r2SCAN+rVV10 predicts that Hf1 S3 in P2₁/m has a bulk modulus K of 45 GPa.
DFT (r2SCAN) predicts that columbite-type CdV₂O₆ has a bulk modulus K of 134 GPa.
HISS predicts that Br1 Cs1 H2 Sn1 in Cm has a bulk modulus K of 10 GPa.
optB86b-vdW gives Ag1 Ge1 Yb1 in P6̄2m a bulk modulus K of 75 GPa.
DFT (r2SCAN) gives Ga2 In1 Zr2 in P4/mbm a bulk modulus K of 115 GPa.
DFT (r2SCAN) predicts that Ca2Ni3RuP4 in P-4m2 has a bulk modulus K of 129 GPa.
SevenNet-0 (machine-learned potential) gives Bi1 Cu1 Pd1 S1 Se1 in Cmc2₁ a bulk modulus K of 64 GPa.
DFT (r2SCAN) gives Ta3 Ti1 in C2/m a bulk modulus K of 173 GPa.
DFT (r2SCAN) gives Bi2 O1 Sc4 in I4/mmm a bulk modulus K of 80 GPa.
DFT (r2SCAN) gives alpha-WB a bulk modulus K of 362 GPa. Experimentally, WB (I41/amd) has a bulk modulus of 381 GPa (powder, radial X-ray diffraction in a diamond anvil cell to 36 GPa).
DFT (r2SCAN) gives O6 Pb1 Te1 Ti1 in P3̄1c a bulk modulus K of 105 GPa.
r2SCAN+U gives tetragonal KMnF₃ in I4/mcm a bulk modulus K of 65 GPa. When KMnF3 (perovskite, Pm-3m) is measured, the bulk modulus is 64.89 GPa (single crystal, 298 K, adiabatic, ultrasonic pulse).